DFT results

| Compound | Space group | Case | Functional | Atomic volume [A^3/atom] | experiment |
|---|---|---|---|---|---|
| CuAu-ordered GaInP2 | No. 115 | +3% (001) biaxial strain | PET-OMat-S+D3(BJ) (machine-learned potential) | 23 | - |
| trigonal Al2ScN3 | No. 156 | - | DFT-PBE | 12 | - |
| orthorhombic WCs2O4 | No. 62 | - | r²SCAN+rVV10 | 23 | - |
| orthorhombic NiW2Zr3Si3 | No. 38 | - | DFT-r2SCAN | 16 | - |
| tetragonal NbTaC2 | No. 123 | - | TPSS | 11 | - |
| monoclinic LiP2VSe6 | No. 5 | - | rev-vdW-DF2 | 23 | - |
| orthorhombic Ni6CeSi2 | No. 63 | - | DFT-r2SCAN | 14 | - |
| delta-HfN | - | - | DFT-r2SCAN | 12 | volume 11.53 Å³/atom (diffraction) |
| MgZnTe2 | P3m1 | - | PET-OMAD-S (machine-learned potential) | 31 | - |
| β-Hg3K2Ge2S8 | - | - | DFT-PBE | 28 | volume 25.76 Å³/atom (293 K, diffraction) |
| hexagonal Ni3Fe5Y2B2 | No. 183 | - | DFT-r2SCAN | 13 | - |
| Ti2NbCN2 | I4/mmm | - | DFT-r2SCAN | 10 | - |
| tetragonal In2MgLi | No. 123 | - | DFT-r2SCAN | 21 | - |
| hexagonal BN | No. 187 | - | GFN1-xTB (tight binding) | 6 | BN (F-43m): volume 5.91 Å³/atom (diffraction) |
| cubic Ni4LuY3Sb4 | No. 215 | - | DFT-PBEsol | 20 | - |
| B2 ZnCu | - | +1% (111) biaxial strain | DFT-PBE | 13 | unstrained ZnCu (Pm-3m): volume 12.77 Å³/atom (diffraction) |